Simulation summary

formula, space group, system, method, remark, V/N [Å³ per atom], measured
AlCrGeO6, P42nm, -, r2SCAN+U, -, 9.2, -
Ag5InF8, #12, -, r²SCAN, -, 15.7, -
ScIn2AlN4, #160, -, r²SCAN, -, 11.2, -
IrPtCuGa, #216, -, r²SCAN, -, 13.6, -
TiTa3Si2, #42, +1% biaxial strain in the (001) plane, HSEsol, -, 15.7, -
Ga2Al2N3P, #8, -, MACE-MPA-0 (machine-learned potential), -, 13.5, -
TiAgAu2P5, P21/m, -, r2SCAN+rVV10, -, 18.5, -
Na2MnGeO4, #7, -, r2SCAN+U, -, 13.9, -
Sc4AsSe3, #139, -, SevenNet-0 (machine-learned potential), -, 20.7, -
Ti2SnPtS8, #156, -, rev-vdW-DF2, -, 20.1, -
corundum-type Ga2O3, -, +2.4% biaxial strain in the (10-10) plane, MACE-MPA-0 (machine-learned potential), -, 10.3, "unstrained Ga2O3 (C2/m): volume 10.44 Å³/atom (273 K, diffraction)"
BaIrGeO6, #149, -, LDA, not the ground state; doubtful, 13.9, -
Cs2U3WO12, #12, -, r2SCAN+U, -, 18.6, -
CuNi2PtO5, P2/m, -, r2SCAN+U, -, 10.7, -
Tb2Hf2O5S2, #139, -, r²SCAN, -, 16.5, -
Ti4RhN2, #139, -, PBEsol, -, 11.9, -
CdSn0.5Si0.5As2, #122, random solid solution, r2SCAN+rVV10, -, 25.8, -
C28H20Cl8N4O10, #2, -, r2SCAN+rVV10, -, 11.6, -
Hf2GeP, P63/mmc, -, r²SCAN, -, 19.1, -
SrAl4, #139, -, r2SCAN+rVV10, -, 22.1, -
TlIn2UCl8, #10, -, r2SCAN+rVV10, -, 31.8, -
FeCo4Cu3, #47, +3% biaxial strain in the (100) plane, PET-OMat-S (machine-learned potential), -, 11.5, -
Au2RuO3, C2/m, -, r²SCAN, -, 14.2, -
CaGa6, #123, -, PET-MAD-S 1.6 (machine-learned potential), -, 19.9, -
CsCl-type CaO, -, -, r²SCAN, -, 12.3, CaO (Fm-3m): volume 13.91 Å³/atom (diffraction)
RbNi6In3Sb2, P-3m1, -, PBEsol, -, 18.8, -
ZnGa2STe2Se, #1, -0.8% biaxial strain in the (100) plane, PET-MAD-S 1.6 (machine-learned potential), -, 26.5, -
Cd2SeTe, #115, -, Stillinger-Weber (force field), -, 30.7, -
SmVO3, #62, -, r2SCAN+U, -, 11.6, SmVO3 (Pm-3m): volume 11.77 Å³/atom (diffraction)
HfZrTi2Si8, Pm, -, SevenNet-l3i5 (machine-learned potential), -, 15.5, -
NiAgCu3, R3m, -, PET-OMat-S (machine-learned potential), -, 12.8, -
Mg6HgCd2, #189, -, r²SCAN, -, 21.3, -